Calculated properties

Task: estimate the PBEsol+DMFT result for MoWTe4 (Pmn21).
Answer: electronic heat capacity coefficient γ 2.808 mJ/(mol K²)

Q: What does PBEsol+DMFT give for hexagonal PdFeS$_{2}$ (P$\bar{6}$m2) (under uniaxial strain of -2% in the [0001] direction)?
A: The electronic heat capacity coefficient γ is 11.176 mJ/(mol K²).

Q: What does PBEsol+DMFT give for RhHf (Pm-3m)?
A: The electronic heat capacity coefficient γ is 4.350 mJ/(mol K²).
When RhHf (phase not stated) is measured, the Sommerfeld coefficient is 2.5 mJ/(mol K²) (annealed 2 h at 1300 °C, low-temperature specific heat).

Task: estimate the PBEsol+DMFT result for rhombohedral CoNiO$_{2}$ (R$\bar{3}$m).
Answer: electronic heat capacity coefficient γ 13.180 mJ/(mol K²)

Task: estimate the PBEsol+DMFT result for monoclinic Mn$_{4}$Co$_{3}$Fe$_{2}$ (C2/m).
Answer: electronic heat capacity coefficient γ 57.357 mJ/(mol K²)

Q: What does PBEsol+DMFT give for Mo4Ag3O12 (Im-3)?
A: The electronic heat capacity coefficient γ is 12.56 mJ/(mol K²).

Task: estimate the PBEsol+DMFT result for ZrTiTe4 (P2/m).
Answer: electronic heat capacity coefficient γ 5.526 mJ/(mol K²)

Q: What does PBEsol+DMFT give for orthorhombic CoIr$_{2}$Mo (Ama2) (under uniaxial strain of +2% in the [100] direction)?
A: The electronic heat capacity coefficient γ is 11.912 mJ/(mol K²).

Q: What does PBEsol+DMFT give for Zr2Ni2Si (Immm)?
A: The electronic heat capacity coefficient γ is 10.840 mJ/(mol K²).

Task: estimate the PBEsol+DMFT result for tetragonal RhRuBa$_{2}$Ge$_{2}$ (P$\bar{4}$m2) (uniaxial ε_[100] = +1%, ε$_{⊥}$ = 0).
Answer: electronic heat capacity coefficient γ 8.568 mJ/(mol K²)

Task: estimate the PBEsol+DMFT result for trigonal Ni$_{2}$TiSi$_{6}$ (P$\bar{3}$m1).
Answer: electronic heat capacity coefficient γ 10.323 mJ/(mol K²)

Q: What does PBEsol+DMFT give for hexagonal niobium diboride (NbB2) (ε$_{biax}$ = -1.6% in the (10$\bar{1}$0) plane)?
A: The electronic heat capacity coefficient γ is 2.484 mJ/(mol K²).
In experiments on unstrained NbB2 (P6/mmm), the Sommerfeld coefficient is 2.361 mJ/(mol K²).

Task: estimate the PBEsol+DMFT result for tetragonal Ni$_{5}$Pt$_{4}$ (I4/mmm) (ε$_{biax}$ = -0.8% in the (001) plane).
Answer: electronic heat capacity coefficient γ 70.128 mJ/(mol K²)

Q: What does PBEsol+DMFT give for C14 Cr$_{2}$Ti (P6$_{3}$/mmc) (ε$_{biax}$ = -2% in the (0001) plane)?
A: The electronic heat capacity coefficient γ is 5.775 mJ/(mol K²).

Task: estimate the PBEsol+DMFT result for orthorhombic WFeB$_{4}$ (Immm).
Answer: electronic heat capacity coefficient γ 21.492 mJ/(mol K²)

Q: What does PBEsol+DMFT give for cubic Co$_{2}$NbMg (Fm$\bar{3}$m)?
A: The electronic heat capacity coefficient γ is 20.800 mJ/(mol K²).

Task: estimate the PBEsol+DMFT result for trigonal Ni$_{7}$Co$_{2}$ (P$\bar{3}$1m).
Answer: electronic heat capacity coefficient γ 185.67 mJ/(mol K²)

Task: estimate the PBEsol+DMFT result for tetragonal GaNi$_{2}$Co (P4/mmm).
Answer: electronic heat capacity coefficient γ 76.24 mJ/(mol K²)

Q: What does PBEsol+DMFT give for 1T-niobium disulfide (NbS2) (P$\bar{3}$m1)?
A: The electronic heat capacity coefficient γ is 5.811 mJ/(mol K²).
When NbS2 (2H, P63/mmc) is measured, the Sommerfeld coefficient is 18 mJ/(mol K²) (approximate value).

Q: What does PBEsol+DMFT give for the (11-20) surface of CoAg2Al2 (R3m) (5.6 Å film)?
A: The electronic heat capacity coefficient γ is 76.70 mJ/(mol K²).

Q: What does PBEsol+DMFT give for rhombohedral SnCu$_{2}$RhSc$_{4}$ (R$\bar{3}$m)?
A: The electronic heat capacity coefficient γ is 15.880 mJ/(mol K²).

Q: What does PBEsol+DMFT give for rhombohedral In$_{4}$Ni$_{2}$Mg (R$\bar{3}$m)?
A: The electronic heat capacity coefficient γ is 8.624 mJ/(mol K²).

Q: What does PBEsol+DMFT give for orthorhombic Ni$_{2}$PdPt (Cmmm)?
A: The electronic heat capacity coefficient γ is 36.704 mJ/(mol K²).

Q: What does PBEsol+DMFT give for hexagonal Cr$_{5}$Ge$_{3}$C (P6$_{3}$/mcm) (under uniaxial strain of -1.2% in the [0001] direction)?
A: The electronic heat capacity coefficient γ is 46.998 mJ/(mol K²).

Q: What does PBEsol+DMFT give for antiperovskite InCo$_{3}$N?
A: The electronic heat capacity coefficient γ is 32.115 mJ/(mol K²).

Task: estimate the PBEsol+DMFT result for orthorhombic Co$_{4}$AlNiPt$_{4}$ (Cmmm).
Answer: electronic heat capacity coefficient γ 185.6 mJ/(mol K²)

Q: What does PBEsol+DMFT give for hexagonal NiFeP (P$\bar{6}$2m) (sheared by +3.6% between the [11$\bar{2}$0] and [0001] axes)?
A: The electronic heat capacity coefficient γ is 33.51 mJ/(mol K²).

Task: estimate the PBEsol+DMFT result for Sc3CoPt2 (P4/mmm).
Answer: electronic heat capacity coefficient γ 11.988 mJ/(mol K²)

Q: What does PBEsol+DMFT give for trigonal TaVCSe$_{2}$ (P3m1) (ε$_{biax}$ = -0.75% in the (11$\bar{2}$0) plane)?
A: The electronic heat capacity coefficient γ is 2.695 mJ/(mol K²).

Task: estimate the PBEsol+DMFT result for tetragonal Bi$_{2}$V$_{2}$ZrSc (I4mm).
Answer: electronic heat capacity coefficient γ 17.232 mJ/(mol K²)

Task: estimate the PBEsol+DMFT result for hexagonal AlW$_{2}$TiC$_{2}$ (P6$_{3}$/mmc).
Answer: electronic heat capacity coefficient γ 6.588 mJ/(mol K²)

Q: What does PBEsol+DMFT give for ReB2-type ruthenium diboride (RuB2) (under uniaxial strain of +1% in the [0001] direction)?
A: The electronic heat capacity coefficient γ is 2.745 mJ/(mol K²).
When RuB2 (Pmmn) is measured, the Sommerfeld coefficient is 1.65 mJ/(mol K²) (from 0.085 to 3 K, from the heat capacity, on a polycrystal).